First-principles data

B3 BeSe, -1.2% uniaxial strain parallel to [110]; DFT (PBE); V/N: 17.2 Å³/atom
H5O2I (C2/m, monoclinic); optB86b-vdW; V/N: 13.1 Å³/atom
Nb2C (P-3m1, trigonal), pressurized to 6 GPa; DFT (PBEsol); V/N: 13.5 Å³/atom
CaCdC2O6 (R-3, rhombohedral); PBE+D3; V/N: 12.1 Å³/atom
MgTiO2 (R3m, rhombohedral); DFT (r2SCAN); V/N: 9.4 Å³/atom
SrRhH7 (C2, monoclinic); DFT (LDA); V/N: 8.8 Å³/atom
wurtzite GaN (P6_3mc, hexagonal); DFT (PBE); V/N: 12.2 Å³/atom; vs lab value: volume 11.52 Å³/atom (diffraction)
Ra2Pb(BO3)2 (C2/m, monoclinic); DFT (r2SCAN); V/N: 15.7 Å³/atom
Ba2CaMoO6 (I4/m, tetragonal); DFT (r2SCAN); V/N: 14.8 Å³/atom; vs lab value: Ba2CaMoO6 (Fm-3m): volume 14.71 Å³/atom (diffraction)
half-Heusler YPtSb; r²SCAN+rVV10; V/N: 23.5 Å³/atom; vs lab value: volume 23.05 Å³/atom (diffraction)
PuRhBi (F-43m, cubic); DFT (r2SCAN); V/N: 24.9 Å³/atom
Y2AlGe2 (P4/mbm, tetragonal); DFT (r2SCAN); V/N: 21.1 Å³/atom
2H-SnS2 (P-3m1, trigonal), pressurized to 3 GPa; PBEsol+D3(BJ); V/N: 19.9 Å³/atom
CaCuO2 (P4/mmm), +2% biaxial strain in the (100) plane; PBE+D3(BJ); V/N: 12.0 Å³/atom
SrAg5 (P6/mmm, hexagonal); DFT (PBE); V/N: 22.3 Å³/atom; vs lab value: volume 21.47 Å³/atom (diffraction)
Mg2AuAgZn2 (P-6m2); MACE-MPA-0 (machine-learned potential); V/N: 17.6 Å³/atom
L12 ScPd3 (Pm-3m); PET-OMAD-S (machine-learned potential); V/N: 15.4 Å³/atom; vs lab value: volume 15.79 Å³/atom (diffraction)
rhombohedral Sb, -1% (0001) biaxial strain; SevenNet-0 (machine-learned potential); V/N: 31.8 Å³/atom; vs lab value: unstrained Sb (R-3m): volume 29.96 Å³/atom (4 K, diffraction)
AlPO4 (I-4, tetragonal); DFT (r2SCAN); V/N: 19.9 Å³/atom; vs lab value: AlPO4 (P3121): volume 12.86 Å³/atom (diffraction)
PbPdS (P2_13, cubic); r²SCAN+rVV10; V/N: 20.4 Å³/atom
HfTiCN (R3m, rhombohedral); DFT (r2SCAN); V/N: 11.0 Å³/atom
MgPdAg2 (P4/mmm, tetragonal); DFT (PBEsol); V/N: 16.0 Å³/atom
CrP4 (C2/c, monoclinic); DFT (PBEsol); V/N: 14.5 Å³/atom
LiPbBr3 (R3c, rhombohedral); r²SCAN+rVV10; V/N: 28.7 Å³/atom
LaSe2 (P2_1/c, monoclinic); DFT (r2SCAN); V/N: 26.4 Å³/atom
B3N2As (I-4m2, tetragonal); PET-OMAD-S (machine-learned potential); V/N: 8.1 Å³/atom
LiF (Fm-3m), +3% uniaxial strain along [001]; DFT (r2SCAN); V/N: 8.0 Å³/atom; vs lab value: unstrained LiF (Fm-3m): volume 8.17 Å³/atom (diffraction)
NaSnF3 (R3c); DFT (r2SCAN); V/N: 17.5 Å³/atom
rock salt SrSe (Fm-3m, cubic), pressurized to 4 GPa; DFT (PBEsol); V/N: 27.7 Å³/atom; vs lab value: SrSe (Fm-3m) at ambient pressure: volume 30.23 Å³/atom (diffraction)
CrB-type YbSi; DFT (r2SCAN); V/N: 21.8 Å³/atom
Na4Nb3SbO12 (R3c); DFT (r2SCAN); V/N: 11.8 Å³/atom
L12 TiCo3; DFT (PBE); V/N: 11.7 Å³/atom; vs lab value: volume 11.38 Å³/atom (diffraction)